Simulation summary

| compound | space group | system | experiment | method | remark | result |
|---|---|---|---|---|---|---|
| TbVO4 | I41/amd, tetragonal | - | C11 = 240 GPa, C12 = 55 GPa, C66 = 13.1 GPa | r2SCAN | - | stiffness matrix element C11 260 GPa; stiffness matrix element C12 48.9 GPa; stiffness matrix element C13 89.2 GPa; stiffness matrix element C33 328 GPa; stiffness matrix element C44 48.8 GPa; stiffness matrix element C66 16.8 GPa |
| Cs3CdGe2Br9 | P-3m1, trigonal | - | - | r2SCAN+rVV10 | - | me* 0.22 m₀ |
| Ca4SiP | I41/amd, tetragonal | - | - | r2SCAN | - | average Ca Bader charge 1.32 e; average Si Bader charge -2.88 e; average P Bader charge -2.39 e |
| Sr2Pd15Bi2 | R-3m, rhombohedral | - | - | r2SCAN | - | imaginary part of the dielectric constant due to interband transitions at 3 eV 12; imaginary part of the dielectric constant due to interband transitions at 5 eV 5.1 |
| 4H-SiC | - | aluminum-beryllium pair (AlSi–BeSi) | - | r2SCAN | - | acceptor ionization energy (−1/0) 0.12 eV; trap level Et − Ev (−2/−1) 0.65 eV; trap level Et − Ev (−3/−2) 1.37 eV |
| Nb5In | Cmmm, orthorhombic | - | - | r2SCAN with the coupling to phonons | - | linear specific heat coefficient γel (r2SCAN, incl. any SOC correction) 18.42 mJ/(mol K²) |
| ordered Zr3In0.75Ga0.25 | P4/mmm, tetragonal | - | - | HISS | - | density of states N(E) averaged over approximately EF ± 0.4 eV 0.706 states/eV per atom |
| Zn3In2Se6 | R3, rhombohedral | hydrogen in an interstitial position (H_i) | - | r2SCAN+rVV10 with HSE06 band edges | - | trap level Et − Ev (−1/+1) 1.53 eV; trap depth Ec − Et (−1/+1) 0.35 eV |
| CsTaS4 | P-1 | - | - | HSE06 | - | ΔEf -1.01 eV atom⁻¹ |
| Ni5Cu | P-6m2, hexagonal | - | - | PBEsol | - | net spin moment 0.47 Bohr magnetons per atom |
| SiHBr3 | P63, hexagonal | at 8 GPa | - | r2SCANh | - | computed band gap Eg 5.10 eV |
| Be2Ge2AsP3 | C2 | (001) surface, ending in half a plane of As over Be, from the bulk band edges | - | HSE06 | - | surface ionization potential 5.04 eV |
| Pm-3m ScAl3(100) on P42/mnm GeO2(100) | - | - | - | r2SCAN+rVV10 | this method failed a lab check: work of separation | W_sep 3.52 J m-2 |
| Pd0.267Zn0.733S | F-43m, cubic | random solid solution | - | r2SCAN | - | alloy formation energy relative to the end members 47.6 meV per atom; interaction parameter Ω 0.487 eV per shared site; spin magnetisation per atom 0.04 Bohr magnetons per atom; D_calc 4.67 g/cm³; V/V_Vegard − 1 -1.4 % |
| Zr10Al6O | P-31m, trigonal | - | - | r2SCAN | - | average Zr Bader charge 0.95 e; average Al Bader charge -1.34 e; average O Bader charge -1.48 e |
| AlB2-type TaB2 | - | - | resistivity = 33 μΩ cm (AlB2 type), resistivity = 33 μΩ cm (298 K) | r2SCAN | - | ρ (I ∥ a) at 300 K 12 μΩ·cm; electrical resistivity along the c axis at 300 K 12 μΩ·cm |